DFT results

Compound & Space group & System & Method & Remark & Result & expt. \\
\hline
BiAgO₂ & C2/m, no. 12 & - & DFT-r2SCAN & - & bulk elastic modulus 47 GPa & - \\
C₂₆H₂₉HgNO₃ & P1, no. 1 & - & r2SCAN+rVV10 shifted to the HSE06 gap & - & long-wavelength refractive index 1.78; electronic dielectric constant 3.18; refractive index n (λ = 589 nm) 1.83; optical anisotropy Δn in the long-wavelength limit 0.216; Δn at 589 nm 0.245; Abbe coefficient 24 & - \\
HfAl₂SrO₆ & R32, no. 155 & - & DFT-PBEsol & - & average volume per atom 10.2 Å³/atom & - \\
palladium(II) selenite (PdSeO₃) & P2₁/m, no. 11 & interstitial O, host decomposition products as atomic reservoirs & r2SCAN+rVV10 with HSE06 band edges & further charges may be stable & formation energy in the 0 charge state with the Fermi level at the valence band maximum 2.66 eV; formation energy in the -1 charge state with the Fermi level at the valence band maximum 3.68 eV; formation energy in the -2 charge state with the Fermi level at the valence band maximum 5.42 eV & - \\
LaCuO₂(112̄0) (R3̄m) with a TaNi₃(010) (Pmmn) overlayer & - & - & r2SCAN+rVV10 & - & shortest interfacial contact distance 1.91 Å; interface dipole (ID) 1.89 eV & - \\
ZnAg₂SiSSe₃ & Cm, no. 8 & biaxially strained by -1.6% in the (100) plane & DD-r2SCANH & - & calculated direct band gap 2.029 eV & - \\
CsKO2 & C2/c & neutral K vacancy, 32-atom cell & DFT-PBEsol & doubtful: the cell's symmetry or starting geometry may have kept it from a lower structure & largest local magnetic moment (spin contribution) 0.153 μ_B & - \\
chalcopyrite magnesium silicon diphosphide & I4̄2d, no. 122 & - & RPBE & - & average volume per atom 21.7 Å³/atom & volume = 20.65 Å³/atom (diffraction) \\
Al₂GaN₃ & Cc, no. 9 & Al-site vacancy, 4a site (0, 0.25, 0.5), most favorable growth conditions for the defect & r2SCAN with HSE06 band edges & - & midgap formation energy 7.43 eV & - \\
ZnRhBa₂ & R3m, no. 160 & - & r2SCAN+rVV10 & - & bulk elastic modulus 19 GPa & - \\
CaPdN & P42/mmc & - & DFT-r2SCAN & - & formation energy -0.63 eV/atom & - \\
Zn2OSe & I-42d & - & DFT-r2SCAN & - & formation energy -1.15 eV/atom & - \\
NiRhPt & P3m1, no. 156 & - & DFT-PBEsol & - & average volume per atom 13.3 Å³/atom & - \\
W-for-Ti substitution at the C49-TiSi₂(010)//Si(001) interface & - & sheet concentration of 1.69×10¹⁴ atoms/cm² & DFT-HSE06 & the contact is strongly strained; an idealized interface; the same calculation in r2SCAN failed its lab check & ΔE_seg from C49-TiSi₂ -0.93 eV & - \\
Pt₈Cr₂V & Immm, no. 71 & - & DFT-r2SCAN & - & Cr-projected spin moment magnitude from a calculation with spin-orbit coupling 2.99 μ_B & - \\
CsAlTe2 & Immm & - & DFT-r2SCAN & - & formation energy -1.00 eV/atom & - \\